compound, symmetry, method, result, experiment
Na3Li3CrBr8, C2/m, DFT-HSE06, computed E_g (direct) 2.80 eV, -
Ac3Pa2N5S2, I4/mmm, DFT-HSE06, computed E_g (direct) 1.94 eV; computed E_g (with SOC) 1.42 eV; computed lowest direct energy gap with spin–orbit effects 1.42 eV, -
HgGa2Si2Se2, R-3m, r2SCAN+rVV10, computed E_g (direct) 1.26 eV, -
Zn5Be4Fe3Si6O24, P1, r2SCAN+U, computed E_g (direct) 2.65 eV, -
Sr3GaN3, P6_3/m, DFT-HSE06, computed E_g (direct) 1.54 eV, -
realgar (As4S4), P2_1/c, DFT-HSE06, computed E_g (direct) 2.55 eV; computed E_g (with SOC) 2.53 eV, "band gap 2.4 eV (single crystal, photoconductivity threshold)"
CsCaSb, P4/nmm, DFT-HSE06, computed E_g (direct) 2.52 eV; computed E_g (with SOC) 2.24 eV, -
Gd3Si2S8Br, C2/c, DFT-HSE06, computed E_g (direct) 3.47 eV, -